Computed values

Zr6CN5 (C2/m, No. 12) was studied in r2SCAN, where its formation enthalpy equals -1.81 eV atom⁻¹.
Within r2SCAN, NiRhB (Fdd2) is found to have a principal EFG component Vzz at the Ni site of 0.97 ×10²¹ V/m², a ηQ(Ni) of 0.92, a magnitude of e²qQ/h at the Ni site of 3.78 MHz, a Ni NQR frequency ν_NQR (highest line) of 2.14 MHz, a principal EFG component Vzz at the Rh site of -5.89 ×10²¹ V/m² and a ηQ(Rh) of 0.58.
Cs2CaF4 (I4/mmm) was studied in r2SCAN, where its electron–LO-phonon coupling constant αe equals 4.77, its polaron binding energy E_pol (electron) equals 165 meV, its electron polaron effective mass equals 1.7 m0 and its average longitudinal optical (LO) phonon energy equals 32 meV.
Within r2SCAN, CoNi3 (Imm2, No. 44) is found to have a magnetisation μ0M of 1.13 T and a spin polarisation P(EF) of -74 %. When Co0.25Ni0.75 (alloy, fcc, Fm-3m) is measured, the saturation moment per atom is 0.876 μB (298 K).
Within r2SCAN, LaYCu3 (Cmcm, No. 63) is found to have a N_5d(EF) of La in states/(eV·La atom) of 1.06, a N_4f(EF) of La in states/(eV·La atom) of 0.11, a N_4d(EF) of Y in states/(eV·Y atom) of 1.22 and a N_3d(EF) of Cu in states/(eV·Cu atom) of 0.069.
scheelite-type ScVO4 (I41/a) (-1.5% biaxial strain in the (001) plane) was studied in r2SCANh, where its theoretical direct gap Eg,dir equals 3.770 eV, its energy difference ΔE with respect to the unstrained lattice equals 5.561 meV atom⁻¹ and its average in-plane stress (tensile positive) equals -5.869 GPa. Measurements on unstrained ScVO4 (I41/amd) find an optical gap of 3.49 eV (77 K, lowest band of the luminescence excitation spectrum).
P63mc MoN(10-10) on Fm-3m Ca(100) was studied in r2SCAN+rVV10, where its shortest nearest-neighbour distance across the interface equals 2.42 angstrom and its work function of the film minus that of the substrate equals 1.95 eV.
Ag2CdSiTeS3 (Cm) was studied in r2SCAN, where its theoretical E_gap equals 0.96 eV.
Within r2SCAN, MgNi2P2 (I4/mmm, No. 139) is found to have a density of states within about 0.2 eV of the Fermi energy of 0.406 states/eV per atom, an unscreened plasma energy averaged over polarisation directions of 5.068 eV, a basal-plane Drude plasma energy ħω_p of 4.691 eV, a free-carrier plasma energy in the c direction of 5.749 eV, a ρ0λ averaged over transport directions of 11.03 10⁻¹⁶ Ω m² and a basal-plane ρλ of 12.98 10⁻¹⁶ Ω m².
Cu3Te2 (P4mm, No. 99) was studied in r2SCAN, where its average volume of copper atoms by Bader partitioning equals 13.1 Å³ and its average volume of tellurium atoms by Bader partitioning equals 29.3 Å³.
Within r2SCAN, SrPtAuIn (R3m) is found to have a principal EFG component Vzz at the Sr site of -5.64 ×10²¹ V/m², a ηQ(Sr) of 0.00, a magnitude of e²qQ/h at the Sr site of 41.6 MHz, a Sr NQR frequency ν_NQR (highest line) of 6.93 MHz, a principal EFG component Vzz at the In site of 21.5 ×10²¹ V/m² and a ηQ(In) of 0.00.
Cu on Dy's site in Dy3CuGeSe7 (P63) was studied in r2SCAN with HSE06 band edges, where its number of unpaired electrons outside 4f shells in charge state 0 equals 0.00, its number of unpaired electrons outside 4f shells in charge state -1 equals 1 and its number of unpaired electrons outside 4f shells in charge state -2 equals 0.00.
Within r2SCAN, the (100) facet of TmPdAl (Pnma, No. 62) (top layer Tm, then Al) is found to have a specific surface energy of 1.52 J/m².
Within revPBE, LuCd4O(BO3)3 (Cm) is found to have a unit cell dimension a of 8.080 angstrom, a b of 16.065 angstrom, a lattice parameter c of 3.525 angstrom and a β of 100.32 °.
Within r2SCAN, La2Ag2GeSi (P-6m2, No. 187) is found to have a density of states at the Fermi energy of 0.13 per eV per atom.
Within r2SCAN, Ti4CO5 (C2/m) is found to have a density of states within about 0.2 eV of the Fermi energy of 0.385 states/eV per atom.
a cubic CdTe (100)/tetragonal HgCdTe2 (001) [zincblende (100)] stack was studied in r2SCAN+rVV10, where its work of separation per unit interface area equals 1.40 J/m², its smallest atom-to-atom distance between the two slabs equals 2.82 angstrom and its interfacial dipole equals 0.06 eV.
Electrons in ZnGa2O4 (Imma, No. 74) was studied in r2SCAN with spin–orbit coupling, where its maximum S²σ/τ at room temperature equals 2.1 ×10¹⁰ W/(m K² s), its maximum S²σ/τ at 600 K equals 5.8 ×10¹⁰ W/(m K² s) and its maximum S²σ/τ at 900 K equals 10 ×10¹⁰ W/(m K² s).
Within r2SCAN with HSE06's shift, tin indium magnesium oxide glass (In/(Sn+In+Mg) = 0.34, Mg/(Sn+In+Mg) = 0.17) (remark: a learned potential made the glass) is found to have an index of refraction at 633 nm of 2.031.
V6Cr5Mn (Immm, No. 71) was studied in r2SCAN, where its formation enthalpy equals -0.02 eV atom⁻¹.
Tl2VI4Br2 (C2/m, No. 12) was studied in r2SCAN+U+rVV10, where its principal EFG component Vzz at the Tl site equals -2.26 ×10²¹ V/m², its ηQ(Tl) equals 0.38, its principal EFG component Vzz at the V site equals 2.78 ×10²¹ V/m², its ηQ(V) equals 0.13, its magnitude of e²qQ/h at the V site equals 3.50 MHz and its V NQR frequency ν_NQR (highest line) equals 0.748 MHz.
Within r2SCAN, La2Zn4Ga3Sn (P-4m2, No. 115) is found to have a CIE 1976 lightness of 81, an a* of 1, a CIELAB b* of 1 and a CIELAB chroma C* of 1.
FeBO3 (Pnma, No. 62) (at 600 K) was studied in r2SCAN+U, where its phonon frequency at 50% of cumulative κ_lat (grain size 100 nm) equals 121 1/cm and its phonon frequency at 90% of cumulative κ_lat (grain size 100 nm) equals 285 1/cm.
Within HSE06, BaSi2 (P4332, No. 212) is found to have an atomic volume of 25.2 A^3/atom. Experimentally, BaSi2 (P-3m1) has a volume of 25.20 Å³/atom (diffraction).